First-principles data

At the r2SCAN meta-GGA level, Ba2Pd6BSb (space group R-3m) shows a per-atom electron population of the occupied Ba(5p) states of 6.0, a centroid of the occupied Ba 5p PDOS (E_F = 0) of -13.42 eV, a per-atom electron population of the occupied Pd(4d) states of 9.4, a centroid of the occupied Pd 4d PDOS (E_F = 0) of -2.85 eV, a per-atom electron population of the occupied B(2p) states of 2.4 and a centroid of the occupied B 2p PDOS (E_F = 0) of -4.15 eV.
According to DFT (PBEsol), SnZrScC (space group P-3m1) has a V/N of 17.7 Å3/atom.
At the r2SCAN meta-GGA level, LaGeBO5 (space group P3_1) shows an energy separation between the two highest valence bands of 0.38 eV.
According to PET-OMat-S (machine-learned potential), α-SnS (space group Pnma) (uniaxial strain ∥ [001]: -1%) has a directionally averaged lattice thermal conductivity κ_L at 300 K of 1.579 W/m·K and a mean κ_lat of the monoisotopic crystal at T = 300 K of 1.598 W/m·K. When unstrained SnS (Pnma) is measured, the thermal conductivity is 2.42 W/(m K) (single crystal, 300 K, light flash and DSC).